Computed values

rhombohedral intermetallic YPt4CuAl2 (space group R-3m, No. 166) / r2SCAN / V/N: 16.5 Å3/atom
orthorhombic intermetallic Pt5In (space group Cmmm, No. 65) / PBEsol / V/N: 15.6 Å3/atom
Mg3Cd2HgTe6 (space group Cm) / PET-MAD-S 1.6 (machine-learned potential) / V/N: 34.6 Å3/atom
monoclinic sodium ruthenium chloride (Na2RuCl6) (space group P2_1/c, No. 14) / r2SCAN / V/N: 23.5 Å3/atom
rhombohedral GeRuO3 (space group R-3, No. 148), no spin / r²SCAN+U+rVV10 / V/N: 10.2 Å3/atom
HfSn2S2Se4 (space group Cm), +2.4% uniaxial strain along [010] / rev-vdW-DF2 / V/N: 25.3 Å3/atom
tetragonal intermetallic MnFe (space group P4/mmm, No. 123) / TM (remark: doubtful) / V/N: 10.2 Å3/atom
tetragonal cerium thorium oxide (CeThO4) (space group P4/mmm, No. 123) / r2SCAN / V/N: 14.0 Å3/atom
orthorhombic BaSiN2 (space group Cmce, No. 64) / r2SCAN / V/N: 15.2 Å3/atom [experiment: volume 15.09 Å³/atom (150 K, diffraction)]
NiAs-type PdTe, +0.5% biaxial strain in the (0001) plane / TPSS / V/N: 21.8 Å3/atom [experiment: unstrained PdTe (P63/mmc): volume 21.17 Å³/atom (diffraction)]
trigonal silver aluminum gallium sulfide (Ag3AlGa2S6) (space group P31c, No. 159), +2.4% uniaxial strain along [11-20] / PBEsol / V/N: 18.4 Å3/atom
monoclinic ZrO2 / r²SCAN0 / V/N: 11.6 Å3/atom [experiment: volume 11.72 Å³/atom (diffraction)]
C12H12Cl2N2O3 (space group P-1) / r²SCAN+rVV10 / V/N: 10.1 Å3/atom
Sc2PtSn2 (space group C2/m) / r2SCAN / V/N: 21.6 Å3/atom
CdInGaSe2Te2 (space group C2) / r2SCAN / V/N: 31.5 Å3/atom
monoclinic rubidium yttrium actinium oxide (Rb2YAcO4) (space group P2/m, No. 10) / r2SCAN / V/N: 19.2 Å3/atom